Calculated properties

| Compound | Space group | Theory | Remark | Result | measured |
|---|---|---|---|---|---|
| purpurite (MnPO4) | - | r²SCAN+U+rVV10 | - | largest site-resolved magnetic moment 3.29 Bohr magnetons; magnetic polarization J 0.00 T; E(lowest non-FM order) − E(FM) -12 meV per magnetic atom | - |
| MnCoCa2O6 | #148 | r²SCAN+U | - | largest site-resolved magnetic moment 2.62 Bohr magnetons; magnetic polarization J 0.45 T; E(lowest non-FM order) − E(FM) 2 meV per magnetic atom | - |
| La4Ge4Br | #119 | r²SCAN+rVV10 | the magnetic order is undecided | largest site-resolved magnetic moment 0.20 Bohr magnetons; magnetic polarization J 0.06 T; Fermi-level spin polarization magnitude 13 %; E(lowest non-FM order) − E(FM) 0.0 meV per magnetic atom | - |
| CsTaVO5 | C2/m | DFT (r2SCAN) | - | largest site-resolved magnetic moment 0.68 Bohr magnetons; magnetic polarization J 0.00 T; E(lowest non-FM order) − E(FM) -13 meV per magnetic atom | - |
| K2BiRuO6 | R-3 | DFT (r2SCAN) | - | largest site-resolved magnetic moment 1.38 Bohr magnetons; magnetic polarization J 0.00 T; E(lowest non-FM order) − E(FM) -240.2 meV per magnetic atom | - |
| FeMn2P2 | #115 | DFT (r2SCAN) | - | largest site-resolved magnetic moment 3.00 Bohr magnetons; magnetic polarization J 0.72 T; Fermi-level spin polarization magnitude 39 %; E(lowest non-FM order) − E(FM) -36 meV per magnetic atom | - |
| double perovskite MnNiTl2O6 | - | DFT (PBE) | - | largest site-resolved magnetic moment 2.45 Bohr magnetons; magnetic polarization J 0.00 T; E(lowest non-FM order) − E(FM) -10 meV per magnetic atom | - |
| ZrFe6Sn6 | P6/mmm | DFT (PBE) | - | largest site-resolved magnetic moment 2.34 Bohr magnetons; magnetic polarization J 0.00 T; Fermi-level spin polarization magnitude 0.0 %; E(lowest non-FM order) − E(FM) -33.6 meV per magnetic atom | - |
| ZnNi2(BO3)2 | Pnnm | r²SCAN+U | - | largest site-resolved magnetic moment 1.72 Bohr magnetons; magnetic polarization J 0.00 T; E(lowest non-FM order) − E(FM) -7 meV per magnetic atom | - |
| V3Cr2Al3O12 | #146 | r²SCAN+U | the magnetic order is undecided | largest site-resolved magnetic moment 2.41 Bohr magnetons; magnetic polarization J 0.12 T; E(lowest non-FM order) − E(FM) -25 meV per magnetic atom | - |
| BeNiLa4 | #38 | DFT (r2SCAN) | - | largest site-resolved magnetic moment 0.15 Bohr magnetons; magnetic polarization J 0.05 T; Fermi-level spin polarization magnitude 13 %; E(lowest non-FM order) − E(FM) 49.6 meV per magnetic atom | - |
| Cr2Ba2N5 | #15 | DFT (r2SCAN) | the magnetic order is undecided | largest site-resolved magnetic moment 0.25 Bohr magnetons; magnetic polarization J 0.00 T; Fermi-level spin polarization magnitude 0.0 %; E(lowest non-FM order) − E(FM) -3 meV per magnetic atom | - |
| NaGeVO4 | Pnma | r²SCAN+U | - | largest site-resolved magnetic moment 1.54 Bohr magnetons; magnetic polarization J 0.00 T; E(lowest non-FM order) − E(FM) -3 meV per magnetic atom | - |
| V2MgO4 | #14 | r²SCAN+U | - | largest site-resolved magnetic moment 1.48 Bohr magnetons; magnetic polarization J 0.00 T; E(lowest non-FM order) − E(FM) -1 meV per magnetic atom | V2MgO4 (tetragonally distorted spinel, I-4m2): ordered moment = 0.47 μB (for V, neutron diffraction) |
| NiBiO3 | #14 | r²SCAN+rVV10 | - | largest site-resolved magnetic moment 1.36 Bohr magnetons; magnetic polarization J 0.21 T; Fermi-level spin polarization magnitude 24 %; E(lowest non-FM order) − E(FM) 5 meV per magnetic atom | NiBiO3 (P-1): ordered moment = 1.76 μB (for Ni, 5 K, neutron powder diffraction) |
| MnUSbN | #129 | r²SCAN+rVV10 | - | largest site-resolved magnetic moment 3.81 Bohr magnetons; magnetic polarization J 0.00 T; Fermi-level spin polarization magnitude 0.0 %; E(lowest non-FM order) − E(FM) -56 meV per magnetic atom | - |
| In8PtCe2 | #123 | DFT (r2SCAN) | - | largest site-resolved magnetic moment 0.97 Bohr magnetons; magnetic polarization J 0.00 T; Fermi-level spin polarization magnitude 0.0 %; E(lowest non-FM order) − E(FM) -7 meV per magnetic atom | - |
| ScMoBr6 | Pmma | r²SCAN+U | - | largest site-resolved magnetic moment 2.29 Bohr magnetons; magnetic polarization J 0.00 T; E(lowest non-FM order) − E(FM) -102 meV per magnetic atom | - |
| FeNiSr3O7 | #107 | DFT (r2SCAN) | the magnetic order is undecided | largest site-resolved magnetic moment 2.86 Bohr magnetons; magnetic polarization J 0.32 T; Fermi-level spin polarization magnitude 75 %; E(lowest non-FM order) − E(FM) 1 meV per magnetic atom | - |
| FeB2 | P6/mmm | DFT (r2SCAN) | - | largest site-resolved magnetic moment 3.04 Bohr magnetons; magnetic polarization J 1.57 T; Fermi-level spin polarization magnitude 56 %; E(lowest non-FM order) − E(FM) 205 meV per magnetic atom | - |
| Fe2Mn5S8 | #111 | DFT (r2SCAN) | - | largest site-resolved magnetic moment 4.13 Bohr magnetons; magnetic polarization J 0.55 T; E(lowest non-FM order) − E(FM) -293.8 meV per magnetic atom | - |
| FeCo2O4 | #74 | DFT (r2SCAN) | - | largest site-resolved magnetic moment 3.52 Bohr magnetons; magnetic polarization J 0.34 T; E(lowest non-FM order) − E(FM) -197 meV per magnetic atom | FeCo2O4 (spinel, Fd-3m): saturation moment per atom = 0.143 μB |
| VRbF4 | #63 | r²SCAN+U | - | largest site-resolved magnetic moment 1.51 Bohr magnetons; magnetic polarization J 0.00 T; E(lowest non-FM order) − E(FM) -17 meV per magnetic atom | - |
| FeLi2O3 | #9 | hybrid DFT (HSE06) | - | largest site-resolved magnetic moment 3.22 Bohr magnetons; magnetic polarization J 0.00 T; E(lowest non-FM order) − E(FM) -15 meV per magnetic atom | - |